Calculated properties

crystal	symmetry	functional	S_vib(50 K) [J/(mol K)]	S_vib(100 K) [J/(mol K)]	S_vib(200 K) [J/(mol K)]	S_vib(298 K) [J/(mol K)]	S_vib(600 K) [J/(mol K)]	S_vib(1000 K) [J/(mol K)]	measured
GeO4Zn2	R-3	r²SCAN	11.9	42.0	100.8	147.7	251.3	335.3	standard entropy = 145.1 J/(mol K) (298.15 K, third-law entropy from heat capacity measured from 0.5 to 400 K)
CrLaMnO8Sr3	Amm2	r²SCAN+U	17	71	196	300	517	687	-
BMg3N3	P6_3/m	r²SCAN	1.4	10.5	47.6	86.8	181.3	263.2	-
ScAuGe	F-43m	r²SCAN	12.3	36.9	77.1	104.7	155.4	193.2	-
tavorite-type CoFLiO4S	-	r²SCAN+U	8.8	34.4	92.0	140.8	252.0	345.6	-
CsHoK2O8P2	P-3m1	r²SCAN	42	120	248	342	542	708	-
spinel CdCr2Se4	Fd-3m	r²SCAN	24.5	79.1	171.5	234.5	352.8	441.0	-
palladium gold fluoride PdAu2F8	P2_1/c	r²SCAN	41	107	219	305	478	615	-
Ba2ClF7Ni2	P2_1/m	r²SCAN+U	31	103	239	340	536	686	-
CuPS3	P4_2/mnm	r²SCAN	16.5	46.0	99.0	139.0	218.5	280.5	-
copper titanium oxide Cu2Ti3O8	C2/m	r²SCAN	14	55	151	239	433	590	-
lithium indium molybdenum oxide LiInMo3O8	P3m1	r²SCAN+U	8	36	118	199	386	542	-
B2Co2O5	P-1	r²SCAN+U	6.3	30.6	88.2	138.6	255.6	358.2	-
rhombohedral double perovskite Ba2BiO6Sb	-	r²SCAN	36	100	206	286	445	569	-
cadmium zinc selenide Cd2ZnSe3	Imm2	r²SCAN+rVV10	43.8	102.0	188.4	244.2	346.8	422.4	-
zirconium rhodium arsenide ZrRhAs	F-43m	r²SCAN	6.0	26.7	65.7	92.7	143.1	180.9	-
calcium chromium oxide Ca2Cr2O7	P-1	r²SCAN+U	13	53	143	218	380	513	-
spinel MgTe4Y2	-	r²SCAN+rVV10	51.1	125.3	228.9	294.7	415.1	503.3	-
bismuth scandium oxide BiScO4	P2/c	r²SCAN	6.6	26.4	73.8	115.2	206.4	279.6	-
strontium scandium aluminum oxide Sr2ScAlO5	Cmc2_1	r²SCAN	9.9	41.4	114.3	177.3	313.2	423.0	-
α-NaO3V	C2/c	r²SCAN	10.0	32.5	76.0	110.5	183.5	243.5	standard entropy = 114 J/(mol K) (monoclinic, 298 K)
magnesium zinc fluoride MgZn3F8	Cm	r²SCAN	26	89	211	306	497	646	-
H8KN3	C222_1	r²SCAN+rVV10	16	53	122	176	294	400	-
gallium aluminum vanadium oxide Ga2AlVO6	C2/c	r²SCAN+U	5	26	88	149	291	411	-